With PET-OMat-S (machine-learned potential), we obtain for Au2 Pd5 Sb1 (No. 139) (remark: without LO-TO splitting) a highest zone-center phonon frequency of 190 cm⁻¹.
With DFT-r2SCAN, we obtain for Ba2ZnGe (Fm-3m) (remark: without LO-TO splitting) a highest zone-center phonon frequency of 106 cm⁻¹.
With DFT-PBEsol, we obtain for As2 Mg2 Zn1 (No. 156) (-0.75% equibiaxial strain in (0001)) (remark: without LO-TO splitting) a highest zone-center phonon frequency of 306 cm⁻¹.
Calculations on In2 O4 Zn1 (No. 74) with DFT-PBEsol (remark: without LO-TO splitting) yield a highest zone-center phonon frequency of 638 cm⁻¹.
Calculations on ordered Cd<sub>0.5</sub>Zn<sub>0.5</sub>PbAs<sub>2</sub> (No. 82) (lattice fixed to that of CdZnPb<sub>2</sub>Sb<sub>4</sub>) with DFT-r2SCAN (remark: without LO-TO splitting) yield a highest zone-center phonon frequency of 149 cm⁻¹.
With rev-vdW-DF2, we obtain for Nb1 S4 W1 (No. 10) (remark: without LO-TO splitting) a highest zone-center phonon frequency of 403 cm⁻¹.
With DFT-r2SCAN, we obtain for Al3 Hg3 O2 S1 Sb3 (No. 8) (remark: without LO-TO splitting) a highest zone-center phonon frequency of 810 cm⁻¹.
With DFT-r2SCAN, we obtain for HfO2 (Pmn21) (remark: without LO-TO splitting) a highest zone-center phonon frequency of 691 cm⁻¹. Experimentally, HfO2 (P21/c) has a highest zone-centre phonon of 773 cm⁻¹ (Raman scattering).
With DFT (LDA), we obtain for 2H-SnS<sub>2</sub> (No. 164) (+1.6% biaxial (10-10) strain at constant perpendicular cell length) (remark: without LO-TO splitting) a highest zone-center phonon frequency of 334 cm⁻¹. When unstrained SnS2 (P-3m1) is measured, the highest zone-centre phonon is 339 cm⁻¹ (single crystal, room-temperature far-infrared reflectivity).
Calculations on Cs1 F6 Ge1 Na1 (No. 57) with DFT-r2SCAN (remark: without LO-TO splitting) yield a highest zone-center phonon frequency of 623 cm⁻¹.
With DFT-r2SCAN, we obtain for H4 La2 S1 (No. 166) (remark: without LO-TO splitting) a highest zone-center phonon frequency of 1108 cm⁻¹.
With DFT-PBEsol, we obtain for AuAgIn3Sn (Pmm2) (at 1.5 GPa) (remark: without LO-TO splitting) a highest zone-center phonon frequency of 158 cm⁻¹.
With DFT-PBEsol, we obtain for B4 N5 Sc1 (No. 82) (remark: without LO-TO splitting) a highest zone-center phonon frequency of 1018 cm⁻¹.
Calculations on SrCaCo4Ge4 (Cmmm) with PET-OMat-S (machine-learned potential) (remark: without LO-TO splitting) yield a highest zone-center phonon frequency of 284 cm⁻¹.
With DFT-r2SCAN, we obtain for Ga2 In1 N3 (No. 44) (remark: without LO-TO splitting) a highest zone-center phonon frequency of 665 cm⁻¹.
Calculations on Au1 Br1 Rb2 (No. 63) (lattice fixed to that of Rb<sub>2</sub>AuCl) with DFT-PBEsol (remark: without LO-TO splitting) yield a highest zone-center phonon frequency of 120 cm⁻¹.
Calculations on Ga5 La3 O14 Si1 (No. 143) with DFT-r2SCAN (remark: without LO-TO splitting) yield a highest zone-center phonon frequency of 958 cm⁻¹.
With DFT-r2SCAN, we obtain for Mn1 S2 Sc2 Se2 (No. 1) (remark: without LO-TO splitting) a highest zone-center phonon frequency of 342 cm⁻¹.
With DFT-r2SCAN, we obtain for YCuS2 (P212121) (remark: without LO-TO splitting) a highest zone-center phonon frequency of 364 cm⁻¹.
With SevenNet-0 (machine-learned potential), we obtain for Ag2 Ba1 Ge1 S1 Se3 (No. 8) (remark: without LO-TO splitting) a highest zone-center phonon frequency of 325 cm⁻¹.
With DFT-PBEsol, we obtain for As1 Li1 Pd5 (No. 123) (remark: without LO-TO splitting) a highest zone-center phonon frequency of 345 cm⁻¹.
Calculations on Au1 Bi1 O1 Te1 (No. 129) (lattice fixed to that of AgBiOTe) with DFT-PBEsol (remark: without LO-TO splitting) yield a highest zone-center phonon frequency of 355 cm⁻¹.
Calculations on Ga2 Ge1 O6 Zn1 (No. 146) with DFT-PBEsol (remark: without LO-TO splitting) yield a highest zone-center phonon frequency of 673 cm⁻¹.
With PET-OMat-S+D3(BJ) (machine-learned potential), we obtain for InAl2S3 (C2/m) (remark: without LO-TO splitting) a highest zone-center phonon frequency of 473 cm⁻¹.
Calculations on CdSnPAs (I212121) with DFT-PBEsol (remark: without LO-TO splitting) yield a highest zone-center phonon frequency of 318 cm⁻¹.
Calculations on Ba2 Ga1 Nb1 O6 (No. 123) (uniaxial [100] strain of -1.6%) with DFT-HSE06 (remark: without LO-TO splitting) yield a highest zone-center phonon frequency of 698 cm⁻¹.
Calculations on Ba1 Bi1 Cl1 O2 (No. 63) with DFT-r2SCAN (remark: without LO-TO splitting) yield a highest zone-center phonon frequency of 563 cm⁻¹.
With PET-OMat-S (machine-learned potential), we obtain for Hf1 In1 Ti1 (No. 129) (lattice fixed to that of HfZrIn) (remark: without LO-TO splitting) a highest zone-center phonon frequency of 181 cm⁻¹.
With DFT-PBEsol, we obtain for ordered Ir<sub>3</sub>Si<sub>0.5</sub>Ge<sub>0.5</sub> (No. 121) (uniaxial [001] strain of +2.25%) (remark: without LO-TO splitting) a highest zone-center phonon frequency of 389 cm⁻¹.
With DFT-r2SCAN, we obtain for Y2Co3Al9 (Cmcm) (remark: without LO-TO splitting) a highest zone-center phonon frequency of 403 cm⁻¹.
With DFT-r2SCAN, we obtain for Ba3Ru2O9 (R-3c) (remark: without LO-TO splitting) a highest zone-center phonon frequency of 762 cm⁻¹.
Calculations on Cu2 Hf1 Te3 (No. 44) with PET-OMat-S (machine-learned potential) (remark: without LO-TO splitting) yield a highest zone-center phonon frequency of 188 cm⁻¹.